Simulation summary

Sr2Pt3CuGe4 in P-4m2
functional: r2SCAN
ΔE$_{hull}$: 6 meV atom⁻¹
cohesive energy per atom: 4.74 eV atom⁻¹
total DOS at the Fermi energy: 0.41 per eV per atom
bare electronic specific heat coefficient γ: 9.7 mJ/(mol K²)
mass per unit volume: 9.51 g/cm^3
formation energy per atom including spin-orbit coupling: -0.726 eV atom⁻¹

In$_{2}$WN$_{4}$ in Cmcm
functional: PET-MAD, harmonic, at constant volume, on a structure that the potential relaxed and DFT didn't
harmonic heat capacity at 298 K by a learned potential: 131.6 J/(mol K)

Ta3Zr2Fe2 in C2/m
functional: PBEsol+DMFT
Sommerfeld parameter γ: 15.057 mJ/(mol K²)

Ta$_{2}$NiSi$_{2}$ in C2/m
functional: PBEsol+DMFT
Sommerfeld parameter γ: 1.765 mJ/(mol K²)

InAlTeO6 in P-31c
functional: r2SCAN
vibrational entropy S$_{vib}$ at T = 50 K: 5.4 J/(mol K)
vibrational entropy S$_{vib}$ at T = 100 K: 27.0 J/(mol K)
vibrational entropy S$_{vib}$ at T = 200 K: 82.8 J/(mol K)
vibrational entropy S$_{vib}$ at T = 298 K: 136.8 J/(mol K)
vibrational entropy S$_{vib}$ at T = 600 K: 264.6 J/(mol K)
vibrational entropy S$_{vib}$ at T = 1000 K: 371.7 J/(mol K)

Sr6Ca12Mg in R-3
functional: r2SCAN
ΔE$_{hull}$: 96 meV atom⁻¹
cohesive energy per atom: 1.89 eV atom⁻¹
total DOS at the Fermi energy: 1.29 per eV per atom
bare electronic specific heat coefficient γ: 57.6 mJ/(mol K²)
mass per unit volume: 1.92 g/cm^3

BaAg$_{2}$Au$_{4}$ in I4/mmm
functional: r2SCAN
ΔE$_{hull}$: 34 meV atom⁻¹
cohesive energy per atom: 3.44 eV atom⁻¹
total DOS at the Fermi energy: 0.35 per eV per atom
bare electronic specific heat coefficient γ: 5.74 mJ/(mol K²)
mass per unit volume: 12.74 g/cm^3
formation energy per atom including spin-orbit coupling: -0.354 eV atom⁻¹

ZnTi$_{3}$N$_{2}$ in P6$_{3}$/mmc
functional: r2SCAN, harmonic
phonon entropy at 298 K calculated with r2SCAN: 119.4 J/(mol K)
highest optical phonon frequency at the Gamma point calculated with r2SCAN without LO/TO splitting: 591 cm⁻¹
frequency of the most unstable phonon mode from r2SCAN (negative, or 0 if all modes are stable): 0 cm⁻¹
lowest zone-center optical phonon frequency from r2SCAN (imaginary modes shown as negative): 67 cm⁻¹
phonon DOS centroid (r2SCAN): 338 cm⁻¹
phonon zero-point energy computed with the r2SCAN functional: 62.9 meV atom⁻¹

MnFeGaO$_{4}$ in Imma
functional: r2SCAN+U
vibrational entropy S$_{vib}$ at T = 50 K: 4.9 J/(mol K)
vibrational entropy S$_{vib}$ at T = 100 K: 25.2 J/(mol K)
vibrational entropy S$_{vib}$ at T = 200 K: 79.1 J/(mol K)
vibrational entropy S$_{vib}$ at T = 298 K: 127.4 J/(mol K)
vibrational entropy S$_{vib}$ at T = 600 K: 233.1 J/(mol K)
vibrational entropy S$_{vib}$ at T = 1000 K: 318.5 J/(mol K)

La$_{3}$Ni$_{9}$Si$_{2}$ in Immm
functional: r2SCAN
ΔE$_{hull}$: 94 meV atom⁻¹
cohesive energy per atom: 4.89 eV atom⁻¹
total DOS at the Fermi energy: 0.63 per eV per atom
bare electronic specific heat coefficient γ: 20.9 mJ/(mol K²)
mass per unit volume: 7.40 g/cm^3

ZnNi$_{2}$Ga in P4/mmm
functional: PBEsol+DMFT
Sommerfeld parameter γ: 8.148 mJ/(mol K²)

YbPuSi$_{2}$O$_{7}$ in C2
functional: r2SCAN
ΔE$_{hull}$: 0.0 meV atom⁻¹
cohesive energy per atom: 6.45 eV atom⁻¹
total DOS at the Fermi energy: 0.90 per eV per atom
bare electronic specific heat coefficient γ: 23.3 mJ/(mol K²)
mass per unit volume: 6.63 g/cm^3
formation energy per atom including spin-orbit coupling: -3.318 eV atom⁻¹

silver indium selenide (AgInSe$_{2}$) in R$\bar{3}$m
functional: r2SCAN
C$_{v}$(50 K): 53.6 J/(mol K)
C$_{v}$(100 K): 82.4 J/(mol K)
C$_{v}$(200 K): 94.8 J/(mol K)
C$_{v}$(298 K): 97.6 J/(mol K)
C$_{v}$(600 K): 99.2 J/(mol K)
C$_{v}$(1000 K): 99.6 J/(mol K)

Ruddlesden-Popper Sr$_{3}$Mn$_{2}$O$_{7}$
functional: r2SCAN+U
vibrational entropy S$_{vib}$ at T = 50 K: 10 J/(mol K)
vibrational entropy S$_{vib}$ at T = 100 K: 53 J/(mol K)
vibrational entropy S$_{vib}$ at T = 200 K: 155 J/(mol K)
vibrational entropy S$_{vib}$ at T = 298 K: 244 J/(mol K)
vibrational entropy S$_{vib}$ at T = 600 K: 428 J/(mol K)
vibrational entropy S$_{vib}$ at T = 1000 K: 576 J/(mol K)

Ti4P5 in I4/m
functional: PBEsol+DMFT
Sommerfeld parameter γ: 8.145 mJ/(mol K²)

K$_{3}$Na$_{3}$Bi$_{2}$ in P$\bar{3}$m1
functional: r2SCAN+rVV10, quasi-harmonic to first order, at constant pressure, with the electrons' part, if any
heat capacity at constant pressure at 300 K (r2SCAN): 201.6 J/(mol K)

YScO$_{2}$ in R$\bar{3}$m
functional: r2SCAN
ΔE$_{hull}$: 68 meV atom⁻¹
cohesive energy per atom: 6.62 eV atom⁻¹
total DOS at the Fermi energy: 0.16 per eV per atom
bare electronic specific heat coefficient γ: 1.48 mJ/(mol K²)
mass per unit volume: 4.12 g/cm^3

Cu$_{2}$MgSiSe$_{4}$ in I$\bar{4}$2m
functional: r2SCAN, quasi-harmonic to first order, at constant pressure, with the electrons' part, if any
heat capacity at constant pressure at 300 K (r2SCAN): 186.4 J/(mol K)

Ta$_{4}$VTe$_{4}$ in Pbam
functional: r2SCAN+rVV10
ΔE$_{hull}$: 1 meV atom⁻¹
cohesive energy per atom: 5.76 eV atom⁻¹
total DOS at the Fermi energy: 0.26 per eV per atom
bare electronic specific heat coefficient γ: 5.58 mJ/(mol K²)
mass per unit volume: 8.84 g/cm^3
formation energy per atom including spin-orbit coupling: -0.386 eV atom⁻¹

LiGaS2 in Pna21
functional: r2SCAN
vibrational entropy S$_{vib}$ at T = 50 K: 8.4 J/(mol K)
vibrational entropy S$_{vib}$ at T = 100 K: 28.4 J/(mol K)
vibrational entropy S$_{vib}$ at T = 200 K: 68.8 J/(mol K)
vibrational entropy S$_{vib}$ at T = 298 K: 100.8 J/(mol K)
vibrational entropy S$_{vib}$ at T = 600 K: 165.2 J/(mol K)
vibrational entropy S$_{vib}$ at T = 1000 K: 215.2 J/(mol K)

Cu$_{7}$Ag in P4/mmm
functional: r2SCAN
ΔE$_{hull}$: 58 meV atom⁻¹
cohesive energy per atom: 3.71 eV atom⁻¹
total DOS at the Fermi energy: 0.30 per eV per atom
bare electronic specific heat coefficient γ: 5.60 mJ/(mol K²)
mass per unit volume: 9.40 g/cm^3

Nb$_{2}$PtGa in Pmmm
functional: r2SCAN
ΔE$_{hull}$: 81 meV atom⁻¹
cohesive energy per atom: 5.87 eV atom⁻¹
total DOS at the Fermi energy: 0.66 per eV per atom
bare electronic specific heat coefficient γ: 6.20 mJ/(mol K²)
mass per unit volume: 11.53 g/cm^3
formation energy per atom including spin-orbit coupling: -0.522 eV atom⁻¹

NbPd$_{14}$Au in P4/mmm
functional: r2SCAN
ΔE$_{hull}$: 24 meV atom⁻¹
cohesive energy per atom: 4.36 eV atom⁻¹
total DOS at the Fermi energy: 0.85 per eV per atom
bare electronic specific heat coefficient γ: 32.2 mJ/(mol K²)
mass per unit volume: 12.16 g/cm^3
formation energy per atom including spin-orbit coupling: -0.160 eV atom⁻¹

TaTiCo2 in P4/mmm, -1.5% uniaxial strain along [001]
functional: PBEsol+DMFT
Sommerfeld parameter γ: 17.024 mJ/(mol K²)

non-crystalline Ge$_{18}$Si$_{8.7}$Ti$_{6.7}$O$_{66.7}$
functional: r2SCAN+rVV10
remark: a learned potential made the glass
S$_{vib}$ at T = 300 K: 2.14 k_B per atom
zero-point vibrational energy (ZPVE): 85.0 meV atom⁻¹

Sc$_{3}$IrO in R$\bar{3}$c
functional: r2SCAN
ΔE$_{hull}$: 18 meV atom⁻¹
cohesive energy per atom: 6.21 eV atom⁻¹
total DOS at the Fermi energy: 0.90 per eV per atom
bare electronic specific heat coefficient γ: 10.65 mJ/(mol K²)
mass per unit volume: 7.08 g/cm^3
formation energy per atom including spin-orbit coupling: -1.801 eV atom⁻¹

Ni$_{2}$NbAl in Fm$\bar{3}$m
functional: r2SCAN
ΔE$_{hull}$: 19 meV atom⁻¹
cohesive energy per atom: 5.28 eV atom⁻¹
total DOS at the Fermi energy: 0.54 per eV per atom
bare electronic specific heat coefficient γ: 5.12 mJ/(mol K²)
mass per unit volume: 7.49 g/cm^3
lab value: Sommerfeld coefficient = 8 mJ/(mol K²)

B$_{4}$AsP$_{3}$ in Cm
functional: r2SCAN
α$_{V}$/3 (300 K): 3.036 ppm/K
heat-capacity-weighted average of the mode Grüneisen parameters at 300 K: 0.717
C$_{p}$(300 K): 121.52 J/(mol K)
entropy at 298.15 K: 88.64 J/(mol K)

Ba3ZnGa in Cmcm
functional: r2SCAN+rVV10
ΔE$_{hull}$: 24 meV atom⁻¹
cohesive energy per atom: 2.54 eV atom⁻¹
total DOS at the Fermi energy: 0.61 per eV per atom
bare electronic specific heat coefficient γ: 7.15 mJ/(mol K²)
mass per unit volume: 4.70 g/cm^3

La8RhSb2 in C2/m
functional: r2SCAN
ΔE$_{hull}$: 81 meV atom⁻¹
cohesive energy per atom: 4.50 eV atom⁻¹
total DOS at the Fermi energy: 0.75 per eV per atom
bare electronic specific heat coefficient γ: 19.5 mJ/(mol K²)
mass per unit volume: 6.43 g/cm^3
formation energy per atom including spin-orbit coupling: -0.683 eV atom⁻¹

BaSr$_{2}$Ag$_{2}$ in P2$_{1}$/m
functional: r2SCAN
ΔE$_{hull}$: 43 meV atom⁻¹
cohesive energy per atom: 2.47 eV atom⁻¹
total DOS at the Fermi energy: 0.70 per eV per atom
bare electronic specific heat coefficient γ: 8.25 mJ/(mol K²)
mass per unit volume: 4.54 g/cm^3

CuCo$_{5}$Se$_{8}$ in F$\bar{4}$3m
functional: r2SCAN
ΔE$_{hull}$: 0.0 meV atom⁻¹
cohesive energy per atom: 3.76 eV atom⁻¹
total DOS at the Fermi energy: 0.26 per eV per atom
bare electronic specific heat coefficient γ: 8.5 mJ/(mol K²)
mass per unit volume: 6.65 g/cm^3